Simulation summary

optPBE-vdW run on Hf2CN in I41/amd, S substituting for N, 1 in 8 (remark: doubtful: it includes the strain energy of another functional's geometry) finished: energy of substitution = 2.34 eV
GGA-PBEsol run on CaCu2O4 in Ccce finished: compression modulus = 71 GPa
r²SCAN run on Mg4Pd2Sn5 in P2/m finished: zz component of the Pd electric-field-gradient tensor in its principal axis system = 3.17 ×10²¹ V/m², Pd quadrupolar asymmetry parameter ηQ = 0.80, Pd quadrupolar coupling constant CQ (absolute value) = 50.5 MHz, Pd NQR frequency ν_NQR (highest line) = 13.8 MHz
r²SCAN run on Y3IrPt2Sn3 in P-62m finished: interband imaginary permittivity ε″ at 0.5 eV = 14, interband imaginary permittivity ε″ at 0.75 eV = 7.9, interband imaginary permittivity ε″ at 1 eV = 10, interband imaginary permittivity ε″ at 1.25 eV = 13, interband imaginary permittivity ε″ at 1.5 eV = 19, interband imaginary permittivity ε″ at 2 eV = 19
r²SCAN run on FeCo4Ge in C2/m finished: plasma frequency ωp = 5.26 eV, root-mean-square Fermi velocity = 4.15 ×10⁵ m/s, bulk resistivity × electron mean free path = 10.1 ×10⁻¹⁶ Ω m², ωp,min = 4.63 eV, max. plasma freq. = 5.64 eV, ρλ product along the best axis = 8.28 ×10⁻¹⁶ Ω m²
r2SCAN+rVV10 run on C5H6O4Zn in P2/c finished: compression modulus = 20 GPa
r²SCAN run on quaternary Heusler TiFeCoAl finished: centroid of the Ti-projected phonon DOS = 277 cm⁻¹, centroid of the Fe-projected phonon DOS = 254 cm⁻¹, centroid of the Co-projected phonon DOS = 238 cm⁻¹, centroid of the Al-projected phonon DOS = 342 cm⁻¹
r2SCAN+rVV10 run on orthorhombic arsenic finished: occupation n_4s per As atom = 1.8, arsenic 4s band centre (filled states only, Fermi level at zero) = -11.01 eV, occupation n_4p per As atom = 3.2, arsenic 4p band centre (filled states only, Fermi level at zero) = -3.89 eV
r²SCAN run on Sr2IrSn6 in Amm2 finished: hyperbolic window width = 0.00 eV, ⟨ε2^inter⟩ (800–2500 nm) = 30
TPSS run on MnIrCoGe in F-43m finished: formation energy = -0.31 eV atom⁻¹
r2SCAN+rVV10 run on chalcopyrite copper gallium selenide finished: magnetization M = 0.00 Bohr magnetons per atom
HSE run on SrCd4O5 in I4/m finished: theoretical direct gap Eg^dir = 2.27 eV
r²SCAN run on ZrRhPtIn in F-43m finished: cell volume per atom = 17.5 Å³ per atom
r²SCAN run on Fe5Ni7 in C2/m finished: logarithmic volume derivative of the magnetic moment = 0.57, bulk modulus = 192 GPa
r2SCAN+U run on NiAl2GeO6 in R3, at 300 K finished: κ_lat = 20 W/mK, lattice thermal conductivity κl in the absence of isotopic disorder = 21 W/mK, lattice thermal conductivity κL for 100 nm grains = 10 W/mK, lattice heat diffusivity = 6.5 mm²/s, ρc_v = 3.13 MJ/(m³ K), heat-capacity-weighted anharmonic linewidth (% of frequency) = 1.1
r2SCAN+rVV10 run on Ni5PdTe12 in C2/m finished: cell volume per atom = 23.7 Å³ per atom
GGA-PBEsol run on MnFeCo2 in P4/mmm finished: resistivity ρ at 300 K = 7.4 μΩ-cm
r²SCAN run on Sc8Ru2Pd in Imm2 finished: formation energy = -0.43 eV atom⁻¹
r2SCAN with HSE06 band edges run on MgTeO4 in P2/c, Cl substituting for O, site 4g at 0.24 0.12 0.59, in equilibrium with the phases into which the crystal would decompose (remark: further charges may be stable) finished: formation energy with the Fermi level at midgap = 2.52 eV
DD-r2SCANH with spin-orbit coupling run on defect chalcopyrite mercury indium selenide, on the r2SCAN+rVV10 structure finished: theoretical band-gap energy = 1.53 eV [measured: band gap = 1.45 eV]
r²SCAN run on (001)-oriented D023 Pd3In surface, terminated by PdIn over 2 Pd finished: work function Φ = 4.39 eV
r²SCAN run on Y2RhPd3Ge4 in P-4m2 finished: G = 34.1 GPa, Young modulus = 94.3 GPa, Poisson ratio = 0.38, mass per unit volume = 8.21 g/cc, bulk modulus = 132 GPa, elastic anisotropy index Aᵁ = 0.73
HSE run on La3BiSe3 in C2/m finished: mass per unit volume = 5.582 g/cc, average nearest-neighbor distance = 3.024 angstrom, unit-cell edge length a = 15.75 angstrom, b-axis lattice constant = 4.534 angstrom, c-axis length = 15.47 angstrom, angle between the a and c axes of the conventional cell = 111.7 degrees
r²SCAN run on fluoride garnet Na1.5Li1.5InF6 finished: occupation n_5s per In atom = 0.4, occupied In 5s band centre relative to the VBM = -3.63 eV, occupation n_5p per In atom = 0.5, occupied In 5p band centre relative to the VBM = -2.09 eV, occupation n_2p per F atom = 5.7, occupied F 2p band centre relative to the VBM = -1.02 eV
r²SCAN run on Np2PuS6 in Immm finished: electron density-of-states effective mass = 7.0 m_0, electron effective density of states (Nc) at 300 K = 4.6e+20 cm^-3, CB1–CB2 separation within the CBM spin channel = 0.04 eV, energy of the opposite-spin conduction band minimum above the CBM = 1.26 eV, mh = 1.3 m_0, density of states effective mass of holes = 1.2 m_0
r2SCAN+rVV10 run on C12H2AgBr2N4 in P-1 finished: G = 9.8 GPa, Young modulus = 25.1 GPa, Poisson ratio = 0.29, mass per unit volume = 2.80 g/cc, bulk modulus = 15.8 GPa, elastic anisotropy index Aᵁ = 4.2
r²SCAN run on Na3BN2 in P21/c finished: elastic modulus c11 = 87.7 GPa, elastic modulus c12 = 47.6 GPa, elastic modulus c13 = 29.4 GPa, elastic modulus c22 = 75.2 GPa, elastic modulus c23 = 29.3 GPa, elastic modulus c33 = 86.5 GPa
r²SCAN run on ZrNb2Ir in F-43m finished: L* = 84, colour parameter a* = 0.00, yellowness (b*) = 0.00, CIELAB chroma C* = 0.00
r2SCAN+DMFT at 600 K with J = 0.9 eV and a fixed double counting, paramagnetic run on Fe2Rh in P-3m1, j: 0.9, double counting: fixed, bands: r2scan, kelvin: 600 finished: paramagnetic DMFT band gap = 0.0 eV, largest long-lived local moment along one axis in paramagnetic DMFT = 2.66 Bohr magnetons, highest DMFT-calculated instantaneous local moment along the quantization axis = 2.86 Bohr magnetons
r²SCAN run on Ir4PtAl5 in P4/mmm (remark: metallic, and in good metals electrons carry most of the heat) finished: bulk/shear modulus ratio = 2.22, longitudinal speed of sound = 5.35 km s⁻¹, transverse speed of sound = 2.84 km s⁻¹, mean acoustic wave velocity = 3.17 km s⁻¹, ΘD = 395 K, κ_min = 1.1 W/mK
r²SCAN run on CaIn4 in C2/m finished: ε1 at 633 nm = -7.8, imaginary part of the dielectric constant at a wavelength of 633 nm = 37
HSE run on TlHgVO5 in C2/c finished: theoretical direct gap Eg^dir = 2.72 eV, theoretical electronic band gap Eg with SOC included = 2.40 eV, theoretical lowest direct energy gap with spin–orbit effects = 2.70 eV